Calculated properties

r²SCAN run on Ru₄Al₁₃ (space group C2/m, No. 12) finished: free-carrier plasma frequency = 3.20 eV, Fermi velocity v_F (rms) = 4.71 ×10⁵ m/s, resistivity–mean free path product (ρλ) = 24.4 ×10⁻¹⁶ Ω m², minimum plasma energy ħω_p = 1.86 eV, max. plasma freq. = 4.73 eV, product of resistivity and electron mean free path along the most favourable axis = 12.3 ×10⁻¹⁶ Ω m²
r²SCAN run on SrRuO3 (space group R-3c) finished: free-carrier plasma frequency = 2.95 eV, Fermi velocity v_F (rms) = 4.26 ×10⁵ m/s, resistivity–mean free path product (ρλ) = 25.0 ×10⁻¹⁶ Ω m², minimum plasma energy ħω_p = 2.94 eV, max. plasma freq. = 2.97 eV, product of resistivity and electron mean free path along the most favourable axis = 24.8 ×10⁻¹⁶ Ω m²; vs observed: SrRuO3 (Pnma): plasma energy = 3.41 eV (film, Drude-Lorentz fit to ellipsometry)
r²SCAN run on Ti₅Si₂Bi₂ (space group Cmce, No. 64) finished: free-carrier plasma frequency = 1.76 eV, Fermi velocity v_F (rms) = 1.66 ×10⁵ m/s, resistivity–mean free path product (ρλ) = 29.8 ×10⁻¹⁶ Ω m², minimum plasma energy ħω_p = 1.59 eV, max. plasma freq. = 1.93 eV, product of resistivity and electron mean free path along the most favourable axis = 27.2 ×10⁻¹⁶ Ω m²
r²SCAN run on Fe₄RhPd₅ (space group C2/m, No. 12) finished: free-carrier plasma frequency = 5.23 eV, Fermi velocity v_F (rms) = 4.18 ×10⁵ m/s, resistivity–mean free path product (ρλ) = 11.2 ×10⁻¹⁶ Ω m², minimum plasma energy ħω_p = 5.04 eV, max. plasma freq. = 5.33 eV, product of resistivity and electron mean free path along the most favourable axis = 9.22 ×10⁻¹⁶ Ω m²
r²SCAN run on Pd8Ag (space group I4/mmm) finished: free-carrier plasma frequency = 5.63 eV, Fermi velocity v_F (rms) = 3.63 ×10⁵ m/s, resistivity–mean free path product (ρλ) = 7.36 ×10⁻¹⁶ Ω m², transport spin polarization P_t = 11 %
r²SCAN run on Cu₂RhSe₂S (space group C2/m, No. 12) finished: free-carrier plasma frequency = 2.00 eV, Fermi velocity v_F (rms) = 2.42 ×10⁵ m/s, resistivity–mean free path product (ρλ) = 31.8 ×10⁻¹⁶ Ω m², minimum plasma energy ħω_p = 1.05 eV, max. plasma freq. = 2.94 eV, product of resistivity and electron mean free path along the most favourable axis = 15.0 ×10⁻¹⁶ Ω m²
r²SCAN run on Y₃Mg₄Pd₄ (space group Immm, No. 71) finished: free-carrier plasma frequency = 3.59 eV, Fermi velocity v_F (rms) = 4.46 ×10⁵ m/s, resistivity–mean free path product (ρλ) = 18.3 ×10⁻¹⁶ Ω m², minimum plasma energy ħω_p = 3.25 eV, max. plasma freq. = 3.90 eV, product of resistivity and electron mean free path along the most favourable axis = 15.2 ×10⁻¹⁶ Ω m²
r²SCAN run on Sc₅Sn₃Se (space group P6₃/mcm, No. 193) finished: free-carrier plasma frequency = 1.66 eV, Fermi velocity v_F (rms) = 1.95 ×10⁵ m/s, resistivity–mean free path product (ρλ) = 37.4 ×10⁻¹⁶ Ω m², minimum plasma energy ħω_p = 1.64 eV, max. plasma freq. = 1.71 eV, product of resistivity and electron mean free path along the most favourable axis = 31.6 ×10⁻¹⁶ Ω m²
r²SCAN run on NiRhZnIn (space group F4̄3m, No. 216) finished: free-carrier plasma frequency = 5.66 eV, Fermi velocity v_F (rms) = 5.91 ×10⁵ m/s, resistivity–mean free path product (ρλ) = 10.7 ×10⁻¹⁶ Ω m², transport spin polarization P_t = 20 %
r²SCAN run on SrPtGa₂ (space group Cmcm, No. 63) finished: free-carrier plasma frequency = 4.37 eV, Fermi velocity v_F (rms) = 6.14 ×10⁵ m/s, resistivity–mean free path product (ρλ) = 16.6 ×10⁻¹⁶ Ω m², minimum plasma energy ħω_p = 3.69 eV, max. plasma freq. = 4.88 eV, product of resistivity and electron mean free path along the most favourable axis = 13.4 ×10⁻¹⁶ Ω m²
r²SCAN run on CoPt₄ (space group I4/m, No. 87) finished: free-carrier plasma frequency = 4.74 eV, Fermi velocity v_F (rms) = 3.83 ×10⁵ m/s, resistivity–mean free path product (ρλ) = 9.56 ×10⁻¹⁶ Ω m², minimum plasma energy ħω_p = 4.73 eV, max. plasma freq. = 4.78 eV, product of resistivity and electron mean free path along the most favourable axis = 8.74 ×10⁻¹⁶ Ω m²
r²SCAN run on Ni₅Zn₂B₂ (space group Cmce, No. 64) finished: free-carrier plasma frequency = 3.13 eV, Fermi velocity v_F (rms) = 3.25 ×10⁵ m/s, resistivity–mean free path product (ρλ) = 17.9 ×10⁻¹⁶ Ω m², minimum plasma energy ħω_p = 3.05 eV, max. plasma freq. = 3.20 eV, product of resistivity and electron mean free path along the most favourable axis = 16.4 ×10⁻¹⁶ Ω m²
r²SCAN run on Ti₅Ge₂Sb₂ (space group Cmce, No. 64) finished: free-carrier plasma frequency = 1.78 eV, Fermi velocity v_F (rms) = 2.02 ×10⁵ m/s, resistivity–mean free path product (ρλ) = 33.4 ×10⁻¹⁶ Ω m², minimum plasma energy ħω_p = 1.50 eV, max. plasma freq. = 1.93 eV, product of resistivity and electron mean free path along the most favourable axis = 28.2 ×10⁻¹⁶ Ω m²
r²SCAN run on Ba₄AuIn₃ (space group P4/mmm, No. 123) finished: free-carrier plasma frequency = 2.65 eV, Fermi velocity v_F (rms) = 3.89 ×10⁵ m/s, resistivity–mean free path product (ρλ) = 30.2 ×10⁻¹⁶ Ω m², minimum plasma energy ħω_p = 2.12 eV, max. plasma freq. = 2.88 eV, product of resistivity and electron mean free path along the most favourable axis = 25.6 ×10⁻¹⁶ Ω m²
r²SCAN run on LaScSn (space group I4/mmm, No. 139) finished: free-carrier plasma frequency = 1.82 eV, Fermi velocity v_F (rms) = 2.60 ×10⁵ m/s, resistivity–mean free path product (ρλ) = 41.5 ×10⁻¹⁶ Ω m², minimum plasma energy ħω_p = 1.30 eV, max. plasma freq. = 2.03 eV, product of resistivity and electron mean free path along the most favourable axis = 33.5 ×10⁻¹⁶ Ω m²
r²SCAN run on AmTa₄O₁₁ (space group P6₃22, No. 182) finished: free-carrier plasma frequency = 0.43 eV, Fermi velocity v_F (rms) = 0.61 ×10⁵ m/s, resistivity–mean free path product (ρλ) = 231 ×10⁻¹⁶ Ω m², minimum plasma energy ħω_p = 0.21 eV, max. plasma freq. = 0.68 eV, product of resistivity and electron mean free path along the most favourable axis = 107 ×10⁻¹⁶ Ω m²
r²SCAN run on Zr₂CrRh (space group P4/mmm, No. 123) finished: free-carrier plasma frequency = 2.93 eV, Fermi velocity v_F (rms) = 3.84 ×10⁵ m/s, resistivity–mean free path product (ρλ) = 22.8 ×10⁻¹⁶ Ω m², minimum plasma energy ħω_p = 1.59 eV, max. plasma freq. = 3.41 eV, product of resistivity and electron mean free path along the most favourable axis = 16.8 ×10⁻¹⁶ Ω m²
r²SCAN run on Sc2IrAl3 (space group P63/mmc) finished: free-carrier plasma frequency = 2.16 eV, Fermi velocity v_F (rms) = 3.62 ×10⁵ m/s, resistivity–mean free path product (ρλ) = 40.7 ×10⁻¹⁶ Ω m², minimum plasma energy ħω_p = 1.69 eV, max. plasma freq. = 2.87 eV, product of resistivity and electron mean free path along the most favourable axis = 24.5 ×10⁻¹⁶ Ω m²
r²SCAN run on Mg3Rh2 (space group P4/mbm) finished: free-carrier plasma frequency = 2.66 eV, Fermi velocity v_F (rms) = 4.80 ×10⁵ m/s, resistivity–mean free path product (ρλ) = 37.9 ×10⁻¹⁶ Ω m², minimum plasma energy ħω_p = 1.90 eV, max. plasma freq. = 3.75 eV, product of resistivity and electron mean free path along the most favourable axis = 20.4 ×10⁻¹⁶ Ω m²
r²SCAN run on Ti₄Ta₂Au₃C₃ (space group C2/c, No. 15) finished: free-carrier plasma frequency = 2.97 eV, Fermi velocity v_F (rms) = 3.31 ×10⁵ m/s, resistivity–mean free path product (ρλ) = 20.0 ×10⁻¹⁶ Ω m², minimum plasma energy ħω_p = 2.66 eV, max. plasma freq. = 3.11 eV, product of resistivity and electron mean free path along the most favourable axis = 18.6 ×10⁻¹⁶ Ω m²
r²SCAN run on MgRh₄Ga₃ (space group R3̄m, No. 166) finished: free-carrier plasma frequency = 4.67 eV, Fermi velocity v_F (rms) = 7.59 ×10⁵ m/s, resistivity–mean free path product (ρλ) = 20.7 ×10⁻¹⁶ Ω m², minimum plasma energy ħω_p = 4.53 eV, max. plasma freq. = 4.75 eV, product of resistivity and electron mean free path along the most favourable axis = 20.5 ×10⁻¹⁶ Ω m²
r²SCAN run on Pd6Cu2Zn (space group C2/m) finished: free-carrier plasma frequency = 4.08 eV, Fermi velocity v_F (rms) = 3.60 ×10⁵ m/s, resistivity–mean free path product (ρλ) = 13.3 ×10⁻¹⁶ Ω m², minimum plasma energy ħω_p = 3.64 eV, max. plasma freq. = 4.37 eV, product of resistivity and electron mean free path along the most favourable axis = 11.0 ×10⁻¹⁶ Ω m²
r²SCAN run on YRh₂B₂C (space group I4/mmm, No. 139) finished: free-carrier plasma frequency = 4.63 eV, Fermi velocity v_F (rms) = 5.41 ×10⁵ m/s, resistivity–mean free path product (ρλ) = 13.6 ×10⁻¹⁶ Ω m², minimum plasma energy ħω_p = 4.34 eV, max. plasma freq. = 4.77 eV, product of resistivity and electron mean free path along the most favourable axis = 13.0 ×10⁻¹⁶ Ω m²
r²SCAN run on ScRhP (space group P6̄2m, No. 189) finished: free-carrier plasma frequency = 2.87 eV, Fermi velocity v_F (rms) = 2.85 ×10⁵ m/s, resistivity–mean free path product (ρλ) = 18.8 ×10⁻¹⁶ Ω m², minimum plasma energy ħω_p = 2.14 eV, max. plasma freq. = 3.96 eV, product of resistivity and electron mean free path along the most favourable axis = 11.9 ×10⁻¹⁶ Ω m²
r²SCAN run on Sc₄HfAu₅ (space group P4/mmm, No. 123) finished: free-carrier plasma frequency = 5.34 eV, Fermi velocity v_F (rms) = 5.80 ×10⁵ m/s, resistivity–mean free path product (ρλ) = 10.5 ×10⁻¹⁶ Ω m², minimum plasma energy ħω_p = 5.16 eV, max. plasma freq. = 5.42 eV, product of resistivity and electron mean free path along the most favourable axis = 9.85 ×10⁻¹⁶ Ω m²
r²SCAN run on CeBi₂Cu₂O₄S₂ (space group I4/mmm, No. 139) finished: free-carrier plasma frequency = 0.88 eV, Fermi velocity v_F (rms) = 0.96 ×10⁵ m/s, resistivity–mean free path product (ρλ) = 72.0 ×10⁻¹⁶ Ω m², minimum plasma energy ħω_p = 0.23 eV, max. plasma freq. = 1.07 eV, product of resistivity and electron mean free path along the most favourable axis = 49.8 ×10⁻¹⁶ Ω m²
r²SCAN run on Ca2Au3ZnSi4 (space group P-4m2) finished: free-carrier plasma frequency = 4.54 eV, Fermi velocity v_F (rms) = 7.63 ×10⁵ m/s, resistivity–mean free path product (ρλ) = 19.2 ×10⁻¹⁶ Ω m², minimum plasma energy ħω_p = 3.40 eV, max. plasma freq. = 5.02 eV, product of resistivity and electron mean free path along the most favourable axis = 16.4 ×10⁻¹⁶ Ω m²
r²SCAN run on Y2Mn2GeSiC (space group Cm) finished: free-carrier plasma frequency = 1.88 eV, Fermi velocity v_F (rms) = 2.25 ×10⁵ m/s, resistivity–mean free path product (ρλ) = 33.4 ×10⁻¹⁶ Ω m², minimum plasma energy ħω_p = 0.92 eV, max. plasma freq. = 2.45 eV, product of resistivity and electron mean free path along the most favourable axis = 20.2 ×10⁻¹⁶ Ω m²
r²SCAN run on LaMgCdGe2 (space group I-4m2) finished: free-carrier plasma frequency = 4.73 eV, Fermi velocity v_F (rms) = 6.80 ×10⁵ m/s, resistivity–mean free path product (ρλ) = 16.1 ×10⁻¹⁶ Ω m², minimum plasma energy ħω_p = 3.64 eV, max. plasma freq. = 6.38 eV, product of resistivity and electron mean free path along the most favourable axis = 9.66 ×10⁻¹⁶ Ω m²
r2SCAN+rVV10 run on Sc₅Te₄ (space group I4/m, No. 87) finished: free-carrier plasma frequency = 1.78 eV, Fermi velocity v_F (rms) = 2.22 ×10⁵ m/s, resistivity–mean free path product (ρλ) = 36.9 ×10⁻¹⁶ Ω m², minimum plasma energy ħω_p = 1.74 eV, max. plasma freq. = 1.86 eV, product of resistivity and electron mean free path along the most favourable axis = 31.6 ×10⁻¹⁶ Ω m²
r2SCAN+rVV10 run on Sr₄Sb₃ (space group I4̄3d, No. 220) finished: free-carrier plasma frequency = 1.76 eV, Fermi velocity v_F (rms) = 2.18 ×10⁵ m/s, resistivity–mean free path product (ρλ) = 39.1 ×10⁻¹⁶ Ω m²
r²SCAN run on ZrPt₃Al₂ (space group P6₃/mmc, No. 194) finished: free-carrier plasma frequency = 4.12 eV, Fermi velocity v_F (rms) = 5.56 ×10⁵ m/s, resistivity–mean free path product (ρλ) = 17.1 ×10⁻¹⁶ Ω m², minimum plasma energy ħω_p = 3.41 eV, max. plasma freq. = 4.43 eV, product of resistivity and electron mean free path along the most favourable axis = 15.5 ×10⁻¹⁶ Ω m²